First-principles data

[MACE-MPA-0 (machine-learned potential)] NiCoV2Si2 (space group P-4m2), +0.5% biaxial strain in the (001) plane: energy relative to the unstrained structure = 0.526 meV atom⁻¹, ⟨σ∥⟩ (tension positive) = 1.242 GPa
[r²SCAN+rVV10] P21/c MoO2(100) on Pmc21 ScAlN2(100) [wurtzite (11-20)]: shortest interfacial contact distance = 2.05 Å, interface dipole barrier = 2.12 eV
[r2SCAN meta-GGA] Ga3Ca2Ba2 (space group C2/m): log-log slope of magnetic moment versus volume = -0.26, hydrostatic bulk modulus = 21.7 GPa
[r²SCAN+U] WInO4 (space group Cmmm), (010) slab, top layer O, then InWO2: surface relaxation Δz of the outer O atoms (relative to the slab center, outward positive) = 0.01 Å
[r2SCAN meta-GGA] ZnPt7Ca2P3 (space group I-4m2): principal component of the electric field gradient at the calcium site = 0.43 ×10²¹ V/m², Ca-site field-gradient asymmetry parameter = 0.19, absolute value of eQV_zz/h at the calcium nucleus = 0.420 MHz, Ca NQR frequency ν_NQR (highest line) = 0.090 MHz, principal component of the electric field gradient at the zinc site = 0.16 ×10²¹ V/m², Zn-site field-gradient asymmetry parameter = 0.00
[r2SCAN meta-GGA] Sn3Mg4Sr (space group P4/mmm): density of states at the Fermi energy = 0.11 per eV per atom
[r2SCAN meta-GGA] PdAsTe (space group P213): DOS(EF) (with SOC) = 0.51 per eV per atom
[DSH] wurtzite-stannite copper zinc silicon sulfide, Sb atom occupying a Zn lattice site, 1 in 4: theoretical largest energy gap near the Fermi level = 1.276 eV, theoretical electronic gap between occupied and empty levels = 1.276 eV, total magnetization of the cell = 1 μB, largest single-site spin moment (m_max) = 0.330 μB; vs experiment: undoped Cu2ZnSiS4 (orthorhombic wurtz-stannite, Pmn21): optical gap 3.25 eV (optical band edge)
[r2SCAN meta-GGA] AlZrSr2O6 (space group Fm-3m): VRH Poisson's ratio = 0.266, longitudinal sound velocity vl (polycrystalline) = 7.474 km s⁻¹, vt (polycrystal) = 4.219 km s⁻¹, Debye temperature from elastic wave velocities = 602.2 K
[r2SCAN meta-GGA] zircon-type ZrSiO4, at 600 K: percentage ratio of third-order to harmonic forces under classical thermal sampling = 17, four-phonon percentage of the total scattering rate of heat-carrying phonons = 8, wave-like tunneling share of κL in percent = 6
[r²SCAN with HSE06 band edges] calcium cyanamide (CaCN2) (space group R-3m), N self-interstitial, in the growth that favours it most: E_form at the VBM (q = +1) = 3.10 eV, E_form at the VBM (q = 0) = 5.01 eV, E_form at the VBM (q = -1) = 7.01 eV, E_form at the VBM (q = -2) = 10.16 eV, E_form at the VBM (q = -3) = 14.49 eV
[r²SCAN+rVV10] a-Al2O3–B2O3–SiO2–SrO (44.6 mol% Al2O3, 20.7 mol% B2O3, 26.4 mol% SiO2, 8.3 mol% SrO) (remark: a learned potential made the glass): Cahill-Pohl minimum thermal conductivity at 300 K = 1.2 W/m·K, Cahill-Pohl minimum thermal conductivity at high temperature = 1.4 W/m·K, longitudinal wave velocity = 6.45 km s⁻¹, shear wave speed = 3.61 km s⁻¹
[r2SCAN meta-GGA] Ho3GaS6 (space group Cmc21): εs = 12.8
[PBEsol ΔSCF, scaled to measurement] GdNaRb2H6 (space group Fm-3m) (remark: in a strongly distorted host): predicted lowest Ce³⁺ 4f → 5d excitation energy = 2.13 eV
[r2SCAN meta-GGA] Nb2Sr5O10 (space group C2), O self-interstitial: Eb of one added O atom = 0.59 eV, excess volume of the cell with one added O atom over the pristine cell = 3.5 Å3, Δμ_tot of the cell upon incorporation of a single O atom = 0.00 μB
[r²SCAN+rVV10] a-Ta2O5–TeO2 (26.6 mol% Ta2O5, 73.4 mol% TeO2) (remark: a learned potential made the glass; this method failed its lab check; its conductivities tend to be low): 600 K thermal conductivity by the Allen-Feldman (AF) method = 0.637 W/m·K
[HSE06+BSE] PtPdSe2O6 (space group P-1): EX (lowest bright state) = 2.346 eV
[r2SCAN meta-GGA] VPd3Au12 (space group P4/mmm): ΔEf = -0.07 eV per atom
[r²SCAN+rVV10] C10H6N4O4S2 (space group P21/c): hole mass along the b-axis = 1.1 m₀, hole effective mass along the a axis = 1.5 m₀
[r2SCAN meta-GGA] GaIr2Ta2Sb (space group I-42d): average on-site force constant of Ta = 260 N/m, average on-site force constant of Ir = 280 N/m, average on-site force constant of Ga = 134 N/m, average on-site force constant of Sb = 235 N/m
[HSE06 hybrid DFT] BiAc2Rb3S6 (space group C2/m): theoretical band gap = 3.76 eV
[r2SCAN meta-GGA] Ir4TiHf3 (space group Imm2): softest optical mode frequency at q = 0 (negative if unstable) = 55.63 1/cm
[r²SCAN with HSE06 band edges] Mg2SrS3 (space group P-3m1), Sr monovacancy, in the growth that favours it most (remark: further charges may be stable): formation energy for EF in the middle of the band gap = -0.65 eV
[r²SCAN+U] Cd2Co3O8 (space group P-1): ΔEf = -1.08 eV per atom